Q: What does GGA-PBEsol give for BaO (barium oxide) (space group P6<sub>3</sub>/mmc, no. 194) (starting from the wurtzite structure)?
A: The S_298.15 is 69.40 J/(mol K).
Experiment gives BaO (Fm-3m) a standard entropy of 72.07 J/(mol K) (298 K).

Task: estimate the r²SCAN result for LuInN<sub>2</sub> (space group I4<sub>1</sub>/amd, no. 141).
Answer: S_298.15 96.84 J/(mol K)

Q: What does PET-OMAD-S (machine-learned potential) give for beta-tellurium trioxide (TeO3) (at p = 4 GPa)?
A: The S_298.15 is 68.72 J/(mol K).
Experimentally, TeO3 (R-3c) at ambient pressure has a standard entropy of 63.48 J/(mol K) (298 K).

Q: What does r²SCAN give for CaLaPTe (space group R3m)?
A: The S_298.15 is 146.64 J/(mol K).

Q: What does r²SCAN give for IrRh (space group R-3m, no. 166)?
A: The S_298.15 is 67.88 J/(mol K).

Task: estimate the GGA-PBEsol result for Bi<sub>2</sub>O<sub>2</sub>Se (bismuth oxyselenide) (space group I4/mmm, no. 139) (at p = 5 GPa).
Answer: S_298.15 159.60 J/(mol K)
Experimentally, Bi2O2Se (I4/mmm) has a standard entropy of 180 J/(mol K) (at 298 K, from decomposition pressures).

Q: What does GGA-PBEsol give for SrAgP (space group P-6m2, no. 187)?
A: The S_298.15 is 113.31 J/(mol K).

Task: estimate the GGA-PBEsol result for Mg2SeTe (space group P3m1).
Answer: S_298.15 145.80 J/(mol K)

Q: What does PET-OMAD-S (machine-learned potential) give for CaO (space group P63/mmc)?
A: The S_298.15 is 40.54 J/(mol K).
In experiments on CaO (Fm-3m), the standard entropy is 9.5 cal/(mol K) (298 K, heat capacity measurements).

Task: estimate the r²SCAN result for tetragonal zirconia (ZrO2) (at p = 5 GPa).
Answer: S_298.15 51.87 J/(mol K)
When ZrO2 (monoclinic, P21/c) at ambient pressure is measured, the standard entropy is 50.32 J/(mol K) (298 K).

Task: estimate the GGA-PBEsol result for TaNbMo2 (space group P4/mmm).
Answer: S_298.15 121.84 J/(mol K)

Task: estimate the PET-OMAD-S (machine-learned potential) result for BeO (space group P42/mnm).
Answer: S_298.15 15.168 J/(mol K)
When BeO (alpha, P63mc) is measured, the standard entropy is 13.77 J/(mol K) (298.15 K).

Task: estimate the PET-OMAD-S (machine-learned potential) result for Au2Sn (space group I4/mmm).
Answer: S_298.15 158.16 J/(mol K)

Q: What does r²SCAN give for ordered Ga<sub>0.5</sub>Al<sub>0.5</sub>P<sub>0.5</sub>As<sub>0.5</sub> (space group R3m, no. 160)?
A: The S_298.15 is 51.62 J/(mol K).

Q: What does PET-OMAD-S (machine-learned potential) give for CuInS2 (space group R3m)?
A: The S_298.15 is 137.20 J/(mol K).

Q: What does GGA-PBEsol give for ScAlN2 (space group P4/nmm)?
A: The S_298.15 is 57.36 J/(mol K).

Task: estimate the r²SCAN result for ordered In<sub>0.5</sub>Al<sub>0.5</sub>P<sub>0.5</sub>As<sub>0.5</sub> (space group P3m1, no. 156).
Answer: S_298.15 58.46 J/(mol K)

Task: estimate the GGA-PBEsol result for LaTeF (space group P4/nmm, no. 129).
Answer: S_298.15 111.57 J/(mol K)

Task: estimate the PET-OMAD-S (machine-learned potential) result for CaGaN (space group P4/nmm, no. 129).
Answer: S_298.15 80.49 J/(mol K)

Q: What does PET-OMAD-S (machine-learned potential) give for Zr2O (space group P-3m1)?
A: The S_298.15 is 76.32 J/(mol K).

Q: What does PET-OMAD-S (machine-learned potential) give for trigonal BaSi2 (space group P-3m1) (at 2 GPa)?
A: The S_298.15 is 94.05 J/(mol K).

Task: estimate the GGA-PBEsol result for δ′-niobium nitride (NbN) (space group P6<sub>3</sub>/mmc, no. 194) (at p = 10 GPa).
Answer: S_298.15 29.12 J/(mol K)
Experimentally, NbN (phase not stated) at ambient pressure has a standard entropy of 8.25 cal/(mol K) (298 K).

Task: estimate the PET-OMAD-S (machine-learned potential) result for InScO<sub>3</sub> (space group R3c, no. 161).
Answer: S_298.15 97.65 J/(mol K)

Task: estimate the r²SCAN result for MgHfGa<sub>2</sub> (space group P4/mmm, no. 123).
Answer: S_298.15 134.32 J/(mol K)